Simulation summary

We ran r²SCAN on triclinic BaCuIrO5 [P-1, no. 2] and found that its log moment slope with log volume is 0.42 and its hydrostatic bulk modulus is 61.5 GPa. We ran r²SCAN on cubic Ba12Ag6Ga [Im-3, no. 204] and found that its field gradient Vzz (Ba) is -4.18 ×10²¹ V/m², its field gradient's asymmetry (Ba) is 1, its quadrupole coupling size (Ba) is 23.9 MHz, its highest NQR line (Ba) is 13.8 MHz, its field gradient Vzz (Ag) is 7.63 ×10²¹ V/m² and its field gradient's asymmetry (Ag) is 0.31. When Sr2AuGa [P21/m] is calculated with r²SCAN, the mean Bader basin volume (Sr) is 22.8 Å³, the mean Bader basin volume (Au) is 39.8 Å³ and the mean Bader basin volume (Ga) is 36.4 Å³. We ran r²SCAN on AgBS2 [P21] and found that its mean phonon frequency (Ag) is 67 cm-1, its mean phonon frequency (B) is 607 cm-1 and its mean phonon frequency (S) is 271 cm-1. When rhombohedral PdNiSi4 [R-3m, no. 166] is calculated with GGA-PBEsol, the lowest optical phonon at the zone centre (negative if imaginary) is 69.61 cm⁻¹, the resistivity from phonons at 300 K (in the basal plane) is 19.13 μΩ cm, the resistivity from phonons at 300 K (along c) is 22.11 μΩ cm, the electron-phonon coupling constant λ is 0.500 and the electrons' mean free path at 300 K is 7.023 nm. We ran r²SCAN+rVV10 on FePt(101) deposited on WSi2(110) and found that its work of separation is 3.99 J/m², its shortest distance across is 2.57 Å and its contact potential is 0.51 eV. When monoclinic Li9Al4 [C2/m, no. 12] is calculated with r²SCAN, the plasma frequency is 4.06 eV, the rms Fermi velocity is 6.90 ×10⁵ m/s, the resistivity times mean free path is 22.0 ×10⁻¹⁶ Ω m², the lowest plasma frequency is 3.41 eV, the highest plasma frequency is 4.73 eV and the resistivity times mean free path along best axis is 16.3 ×10⁻¹⁶ Ω m². When the complex formed by germanium on a lattice site and a hydrogen interstitial (Ge_Si–H_i) in c-silicon is calculated with HSE, the binding energy (positive if they attract) (Ge_Si(0) + H_i(+1) → Ge_Si–H_i(+1)) is 0.00 eV and the binding energy (positive if they attract) (Ge_Si(0) + H_i(-1) → Ge_Si–H_i(-1)) is 0.13 eV. When tetragonal AgMn2InTe4 [I-42m, no. 121] is calculated with r²SCAN+rVV10, the density is 5.46 g/cm³, the energy above competing phases is 14 meV/atom and the cohesive energy is 3.28 eV/atom. When trigonal YAl2Si2(10-13) [P-3m1, no. 164] is calculated with r²SCAN, the surface energy is 0.89 J/m². We ran a device simulation on DFT inputs on β-lithium stannate (wavelength: 193, thickness: 2000, diameter: 50, bias: 3, gap: HSE06, bands: semilocal, hole mobility: 1, permittivity: 7.5, shift: 1) (remark: with an input set by hand) and found that its mobility of holes in the photodiode is 1.0 cm²/(V s). When delafossite PdCoO2 (+1.5% uniaxial strain along [1-100]) is calculated with r²SCAN, the lattice constant a is 2.854 Å, the lattice constant c is 17.71 Å, the density is 7.949 g/cm³, the mean distance to the nearest neighbour is 1.920 Å, the shortest distance from Pd to its first shell of neighbours is 1.999 Å and the longest distance from Pd to its first shell of neighbours is 1.999 Å. Experiment gives unstrained PdCoO2 (delafossite 3R, R-3m) a = 2.831, c = 17.746 Å (hexagonal setting, powder X-ray diffraction). When n-type conduction in orthorhombic InOCl (indium oxychloride) [Pmmn, no. 59] is calculated with r²SCAN + SOC, the Seebeck coefficient at 300 K (doping 1e+18 per cm³) is -359 μV/K, the Seebeck coefficient at 300 K (doping 1e+19 per cm³) is -174 μV/K and the Seebeck coefficient at 300 K (doping 1e+20 per cm³) is -50 μV/K. We ran r²SCAN+rVV10 and r²SCAN on monoclinic Cd2Zn2Te3Se [C2, no. 5] and found that its electron Frohlich coupling is 0.297, its electron polaron binding is 7.0 meV, its electron polaron mass is 0.11 m_e, its hole Frohlich coupling is 0.592, its hole polaron binding is 14 meV and its mean longitudinal polar phonon is 24 meV. When monoclinic PmHoO2Te [P2_1/m, no. 11] is calculated with r²SCAN, the field gradient Vzz (Te) is 5.45 ×10²¹ V/m² and the field gradient's asymmetry (Te) is 0.63. When monoclinic Cd5ZnO6 [C2/m, no. 12] is calculated with r²SCAN, the nearest neighbours (Zn–O) is 2.15 Å and the nearest neighbours (Cd–O) is 2.30 Å. We ran r²SCAN on VFe2Ru [F-43m] and found that its reflectance (450 nm) is 56 %, its reflectance (550 nm) is 59 %, its reflectance (633 nm) is 55 % and its reflectance (650 nm) is 56 %. When Sr2CaIn3Bi6 [C2/m] is calculated with r²SCAN, the volume is 30.8 Å³ per atom. When SrAuAg [P-6m2] is calculated with r²SCAN, the density of states within about 0.2 eV of the Fermi level is 0.311 states/eV per atom and the mean Fermi velocity is 8.204 10⁵ m/s. When monoclinic ZrSeS2 [P2_1/m, no. 11] is calculated with r²SCAN+rVV10, the elastic constant (C46) is 1.0 GPa. When the (211) surface of MnRh2O4 [Fd-3m] is calculated with r²SCAN (remark: may be polar), the surface energy is 1.68 J/m². We ran GGA-PBEsol on hexagonal CsPbSb [P6_3mc, no. 186] (remark: without LO-TO splitting) and found that its highest zone-center phonon is 140 cm⁻¹. When triclinic Mn2FeWO6 [P1, no. 1] is calculated with r²SCAN+U shifted to the HSE06 gap, the computed onset above band gap is 0.09 eV, the onset of direct absorption at 10 per μm is 2.90 eV, the direct absorption at 589 nm is 0.00 per μm and the efficiency of an ideal solar cell 0.5 μm thick by direct absorption is 16.0 %. We ran r²SCAN+rVV10 on GaSb(110) deposited on Li2Se(110), coincidence cell 2 and found that its work of separation is 0.348 J/m², its shortest distance across is 2.59 Å and its interface dipole is 1.18 eV.